Calculated properties

Zn17Ga2 in R-3m by r²SCAN → mean atoms-in-molecules (AIM) charge on Zn -0.02 e, mean atoms-in-molecules (AIM) charge on Ga 0.14 e
KNaAg2I4 in I222 by r²SCAN → 50th-percentile optical transition energy 6.628 eV
Pmc21 AlInN2(100) [wurtzite (11-20)] on Pnma LaYO3(110) by r²SCAN+rVV10 with HSE06 band edges → hole barrier from AlInN2 into LaYO3 1.26 eV, electron barrier from LaYO3 into AlInN2 -2.58 eV
IO2F in P212121, holes by HSE06 with spin–orbit coupling → peak τ-scaled power factor σS²/τ at 300 K 11 ×10¹⁰ W/(m K² s), peak τ-scaled power factor σS²/τ at 600 K 23 ×10¹⁰ W/(m K² s), peak τ-scaled power factor σS²/τ at 900 K 30 ×10¹⁰ W/(m K² s)
hexagonal WC by r²SCAN with spin–orbit coupling (remark: The undoped crystal's own electrons and holes change the coefficient by 10 μV/K or more up to 10²¹ per cm³ at 300 K, up to 10²¹ at 600 K and up to 10²¹ at 900 K, and the second set's often at heavier doping and lower temperature too. Those values hang on the overlap, and on giving electrons and holes the same relaxation time. r2SCAN can close a real gap. HSE06 gives these bands no gap) → σa/τ (undoped, 300 K) 160 ×10¹⁸ per Ω m s, σa/τ (undoped, 600 K) 160 ×10¹⁸ per Ω m s, σa/τ (undoped, 900 K) 170 ×10¹⁸ per Ω m s, relaxation-time-normalized electrical conductivity of the undoped crystal parallel to the c axis at 300 K 170 ×10¹⁸ per Ω m s, relaxation-time-normalized electrical conductivity of the undoped crystal parallel to the c axis at 600 K 170 ×10¹⁸ per Ω m s, relaxation-time-normalized electrical conductivity of the undoped crystal parallel to the c axis at 900 K 170 ×10¹⁸ per Ω m s
a-O66.67Hf33.33, C atom occupying a Hf site, avg. over sites by HSE06 (remark: this method failed its lab check; a learned potential made the glass; the carrier often lies away from the defect) → charge-state transition level (+/0) referenced to the VBM 1.10 eV, charge-state transition level (+/0) under the CBM 4.52 eV
Li3TaO4 in P2/c by DD-RSH-CAM with spin-orbit coupling → theoretical Eg 7.90 eV [lab value: Li3TaO4 (alloy, Fm-3m): band gap 4.65 eV]
Rb24La7MoSb16O48 in P-3m1 by r²SCAN → ρ_calc 4.78 g/cm^3, decomposition energy (negative if stable) 35 meV per atom, cohesive energy per atom 4.45 eV atom⁻¹
kyawthuite (BiSbO4), conduction-band electrons by HSE06 with spin–orbit coupling → S (300 K, doping 1e+18 cm⁻³) -517 uV/K, S (300 K, doping 1e+19 cm⁻³) -320 uV/K, S (300 K, doping 1e+20 cm⁻³) -134 uV/K, S (300 K, doping 1e+21 cm⁻³) -29 uV/K
CuZnRhO4 in Imma by r²SCAN → magnetic moment 0.29 μB per atom
rock-salt BaTe in Fm-3m, Y atom occupying a Ba lattice site, at the defect's most favorable μ limit by r²SCAN+rVV10 with HSE06 band edges → defect formation energy ΔHD,q (q = +1, EF = EV) -1.73 eV, defect formation energy ΔHD,q (q = 0, EF = EV) 0.53 eV
SrAuSn in Pnma by r²SCAN → dNN(Au–Sn) 2.78 angstrom, dNN(Sr–Au) 3.28 angstrom, dNN(Sr–Sn) 3.34 angstrom